Computed values

Calculations on Li2MnSnO4 (I-4m2, tetragonal) with HSE06 yield a calculated smallest direct band-gap energy E_g,dir of 2.17 eV and a calculated band gap in the presence of spin-orbit coupling of 2.03 eV.
With r²SCAN, we obtain for Zn2SiS4 (I-42m, tetragonal) a calculated smallest direct band-gap energy E_g,dir of 3.73 eV.
With HSE06, we obtain for SrSi6N8 (Imm2, orthorhombic) a calculated smallest direct band-gap energy E_g,dir of 4.87 eV and a calculated band gap in the presence of spin-orbit coupling of 4.46 eV. Experiment gives SrSi6N8 (Imm2) a band gap of 3.6 eV (powder, diffuse reflectance edge).
With HSE06, we obtain for NaFeCl14 (P1) a calculated smallest direct band-gap energy E_g,dir of 1.62 eV.
With r²SCAN+rVV10, we obtain for Na2TlNp3Te6 (C2/m, monoclinic) a calculated smallest direct band-gap energy E_g,dir of 0.94 eV.
With HSE06, we obtain for C7H2Ag2O6 (C2/c, monoclinic) a calculated smallest direct band-gap energy E_g,dir of 3.22 eV and a calculated band gap in the presence of spin-orbit coupling of 3.05 eV.
With HSE06, we obtain for Ga(NH3)2Cl3 (C2/m, monoclinic) a calculated smallest direct band-gap energy E_g,dir of 5.25 eV and a calculated band gap in the presence of spin-orbit coupling of 4.85 eV.
Calculations on rutile RuO2 with HSE06 yield a calculated smallest direct band-gap energy E_g,dir of 0.65 eV.
With HSE06, we obtain for GdHO (F-43m, cubic) a calculated smallest direct band-gap energy E_g,dir of 4.88 eV and a calculated band gap in the presence of spin-orbit coupling of 4.68 eV.
Calculations on KHS2O7 (P2_1/c, monoclinic) with r²SCAN yield a calculated smallest direct band-gap energy E_g,dir of 6.35 eV.
Calculations on CdMoO2(PO4) (P2_1/c, monoclinic) with r²SCAN+U yield a calculated smallest direct band-gap energy E_g,dir of 2.69 eV.
With r²SCAN+U, we obtain for LiCuO2 (P6_3/m, hexagonal) a calculated smallest direct band-gap energy E_g,dir of 1.50 eV.